La4GeSbS2 (space group P2/m) / r²SCAN+rVV10 / average QTAIM charge of La 1.60 e / average QTAIM charge of Ge -1.85 e / average QTAIM charge of Sb -1.62 e / average QTAIM charge of S -1.47 e
EuH₄NO₈S₂ (space group P2₁/c), recoil-free γ-ray resonance absorption by europium-151 / r²SCAN+rVV10 / chemical isomer shift of europium with respect to EuF₃ -0.1 mm/s
Ca3B2S6 (space group C2/c) / r2SCAN / atomic volume 21 Å^3/atom
O₄TiTl₄ (space group P2₁/m) / r2SCAN / theoretical direct gap Eg^dir 1.89 eV
GeS₂Sn (space group P2₁/c), temperature: 600, carriers: electrons, doping: 19 / r2SCAN / best-to-worst-axis S²σ ratio at 600 K from AMSET, at the electron concentration that maximizes the best-axis S²σ 4.0 / ZT at optimal n-type doping (T = 600 K, assumed κL) 0.94 / electron deformation potential 4.3 eV / optical dielectric constant (AMSET input) 11.7
VMo3P2 (space group Immm) / r2SCAN / volume-normalized absorption cross section of a small nanosphere in water (400–700 nm) 10 μm²/μm³ / volume-normalized absorption cross section of a small nanosphere in water (700–1350 nm) 3.6 μm²/μm³
CdSe₄Zn₃ (space group P4̄m2), (100) face, outermost layer CdZnSe₂, subsurface Zn₂Se₂ and, on the other side, outermost layer Zn₂Se₂, subsurface CdZnSe₂ / r²SCAN+rVV10 / average surface energy 0.52 J m-2 / isotropic part of the mean tensile surface stress 0.4 N/m
FePt₁₂Sn₃ (space group P4/mmm) / r2SCAN / DOS at EF 0.37 per eV per atom
Bi₂O₅Sr₂ (space group Pnma), hole carriers / r²SCAN + spin-orbit coupling / maximum PF/τ at room temperature 12 ×10¹⁰ W/(m K² s) / maximum PF/τ at 600 K 28 ×10¹⁰ W/(m K² s) / maximum PF/τ at 900 K 36 ×10¹⁰ W/(m K² s)
TiSnTaSe6 (space group P3m1), +2% biaxial strain in the (10-10) plane / BEEF-vdW / mean density of states in a window of roughly ±0.2 eV centred on EF 0.394 states/eV per atom / strain-induced change in total energy 3.147 meV/atom / mean in-plane stress σ∥ (positive = tensile) 1.010 GPa
Ag6Ge2O7 (space group P21), -2% uniaxial strain along [001] / HSE06 / a-axis length 5.521 Å / cell length b 10.09 Å / lattice constant c 16.18 Å / crystallographic density Dx 6.666 g/cm³ / mean nearest-neighbor separation 1.934 Å / minimum distance from Ge to its nearest neighbors 1.734 Å [measured: Ag6Ge2O7 (P21): a = 5.371, b = 9.983, c = 16.225 Å (crystal structure determination, on the paper's own axes)]
Mg18GeSe6S13 (space group R-3) / evGW0 / theoretical band-gap energy 3.6 eV